At the r2SCAN+rVV10 level, NaEu(C₂O₄)(SO₃)·3H₂O (P-1) shows a site-resolved magnetic moment (Eu) of 6.01 μB.
At the r²SCAN level, Y₂O₂(CN₂) (P6₃/mmc) shows a hole eff. mass (ab plane) of 3.1 m_e and a mh* (∥ c) of 2.4 m_e.
According to LDA, CaTiIr (P4/nmm) has an average volume per atom of 20.7 Å3/atom.
At the r²SCAN level, Sc2O2Te (I4/mmm) shows a maximum polar LO phonon wavenumber of 602 1/cm.
According to r2SCAN+rVV10, Rb₂Pb₂Te₂Se (C2/m) has an EFG Vzz (Rb) of 4.90 ×10²¹ V/m², an EFG asymmetry (Rb) of 0.47, an absolute value of the nuclear quadrupole coupling constant of rubidium of 15.8 MHz, a highest Rb NQR frequency of 8.19 MHz, an EFG Vzz (Pb) of 13.4 ×10²¹ V/m² and an EFG asymmetry (Pb) of 0.62.
At the r²SCAN level, GaTaO4 (Pnc2) shows a largest longitudinal piezoelectric stress constant of 1.15 C/m2, a piezoelectric coefficient d33 maximized over crystal orientation of 8.1 pC/N, a largest piezoelectric shear constant d of 19.8 pC/N, an abs(dh) of 1.0 pC/N, a largest longitudinal open-circuit electric field per unit uniaxial stress of 35.9 mV m/N and a maximum k_t² of 1.9 %.
At the HSE06+SOC level, hole-type charge carriers in AlSiCN (P3m1) shows a Seebeck coefficient (1e+18 cm⁻³ doping, 600 K) of 688 μV/K, a Seebeck coefficient (1e+19 cm⁻³ doping, 600 K) of 490 μV/K, a Seebeck coefficient (1e+20 cm⁻³ doping, 600 K) of 295 μV/K and a Seebeck coefficient (1e+21 cm⁻³ doping, 600 K) of 118 μV/K.
According to PBEsol, Li2BeSnSe4 (I-4) has a directionally averaged hole effective mass (harmonic mean) of 0.498 m_e.
At the DD-RSH-CAM level, ScC₃O₆H₃ (R3m) shows a calculated band gap of 7.56 eV.
According to MACE-MPA-0 (machine-learned potential), FeB (Cmcm) (-1.2% biaxial strain in the (001) plane) has a ΔE vs. the undeformed cell of 2.286 meV/atom and a mean in-plane normal stress in the tension-positive convention of -3.855 GPa.
According to r²SCAN, amorphous Fe₀.₆₂Co₀.₁₄Ni₀.₀₇B₀.₁₇ alloy (remark: a learned potential made the glass) has a vibrational specific heat (harmonic, T = 100 K) of 0.233 J/g·K, a vibrational specific heat (harmonic, T = 150 K) of 0.330 J/g·K, a vibrational specific heat (harmonic, T = 200 K) of 0.386 J/g·K, a vibrational specific heat (harmonic, T = 250 K) of 0.421 J/g·K, a vibrational specific heat (harmonic, T = 300 K) of 0.443 J/g·K and a vibrational specific heat (harmonic, T = 400 K) of 0.468 J/g·K.
According to r²SCAN, BaAg₂As₂ (I4/mmm) (at 4 gigapascals) has a unit cell dimension a of 4.484 Å, a lattice parameter c of 11.07 Å, a density ρ of 7.504 g/cm³, a mean nearest-neighbour distance of 2.782 Å, a minimum first-shell distance around Ag of 2.692 Å and a maximum distance from Ag to its first-shell neighbors of 2.692 Å. In experiments on BaAg2As2 (I4/mmm) at ambient pressure, a = 4.603, c = 10.867 Å (single crystal, 295 K, single-crystal and powder X-ray diffraction).
According to r²SCAN, Ba₃Sc₂F₁₂ (P4/mbm) has an average volume per atom of 14.8 Å3/atom.
According to PBE0, C6H10Br2N2Pt (P21/c) (at 4 GPa) has a calculated minimum vertical band gap of 4.307 eV.
At the HSE06 level, Cu3Au-type Pt₃Cd (biaxially strained by +0.8% in the (001) plane) shows a lowest zone-centre optic mode frequency (negative when imaginary) of 110.3 1/cm.
At the r²SCAN level, Mg₄Pt₂Au₃ (C2/m) shows a mean Bader charge on magnesium atoms of 1.62 e, a mean Bader charge on platinum atoms of -1.53 e and a mean Bader charge on gold atoms of -1.14 e.
According to r²SCAN, TiPN₃ (C2/c) has a modulus of rigidity (G) of 142 GPa, a Young's modulus of 354 GPa, a Poisson's coefficient ν of 0.25, a density ρ of 4.08 g/cm³, an incompressibility K of 230 GPa and a universal anisotropy factor AU of 0.26.
According to HSE06, ZrGeO₄ (I4₁/amd) has an average volume per atom of 11.7 Å3/atom. Measurements on ZrGeO4 (I41/a) find a volume of 10.41 Å³/atom (diffraction).
According to r2SCAN+rVV10, BaEu2ZnO5 (Pnma) has an E_f of -2.83 eV/atom.
At the r²SCAN level, CaCuP₂O₇ (P2₁/c) shows an average on-site harmonic force constant for calcium of 93 N/m, an average on-site harmonic force constant for copper of 201 N/m, an average on-site harmonic force constant for phosphorus of 1009 N/m and an average on-site harmonic force constant for oxygen of 360 N/m.
At the r²SCAN level, Sn₅(PO₄)₆ (R-3) shows a minimum phosphorus–oxygen bond distance d_min of 1.52 Å and a minimum tin–oxygen bond distance d_min of 2.00 Å.
At the r²SCAN level, Pb2MgWO6 (Pnma) shows a splitting of the top two valence bands of 0.24 eV.
According to HSE06, brannerite-type ZnV₂O₆ (biaxially strained by -3% in the (010) plane) has a calculated band gap of 3.48 eV. As measured, unstrained ZnV2O6 (C2/m) has a band gap of 2.09 eV (powder, diffuse reflectance).
According to r2SCAN+rVV10, CsHg2AuBr8 (P-1) has a bromine 4p occupation number per atom of 5.4 and a centre of gravity of the occupied Br 4p states with respect to the top of the valence band of -1.52 eV.
At the r²SCAN level, Ru2HfSi (Fm-3m) shows a phonon cutoff frequency of 356 1/cm, a highest zone-center longitudinal optical phonon frequency of 310 1/cm, an average phonon wavenumber of 204 1/cm, a ΘD from the first moment of the phonon DOS of 391 K, a widest phononic band gap of 0 1/cm and an E_ZPE of 37.9 meV/atom.
At the r²SCAN level, BaPd₂Zn₂ (I4/mmm) shows a mean Bader charge on barium atoms of 1.27 e, a mean Bader charge on palladium atoms of -0.84 e and a mean Bader charge on zinc atoms of 0.20 e.
At the r2SCAN+rVV10 with HSE06 band edges level, monolayer ZrSe2 on Sc(0001) (remark: the sheet didn't stay whole; this method failed a lab check: a barrier's change between two contacts, against spectra) shows a φBn of 0.286 eV and a φBp of 0.756 eV.
At the PET-OMAD-S (machine-learned potential) level, GeSiS₄ (I-4) shows an average volume per atom of 22.7 Å3/atom.
At the r2SCAN+rVV10 level, Mg2Al2Te5 (P-3m1) shows an elastic stiffness constant C11 of 73.9 GPa, an elastic stiffness constant C12 of 27.3 GPa, an elastic stiffness constant C13 of 12.5 GPa, an elastic stiffness constant C33 of 46.1 GPa, an elastic stiffness constant C44 of 12.0 GPa and an elastic stiffness constant C14 of 1.4 GPa.
According to r2SCAN+rVV10, cubic NbC(100) on top of cubic PbSe(100) has a shortest interatomic distance across the interface of 2.92 Å.
At the r2SCAN+rVV10 and r2SCAN level, SrAu2GeS4 (I222) shows a max. energy harvesting FoM of 7.4 GPa.
According to HSE06, SnGe₃C₂ (P3m1) (at 5 gigapascals) has a lowest zone-centre optic mode frequency (negative when imaginary) of 60.08 1/cm.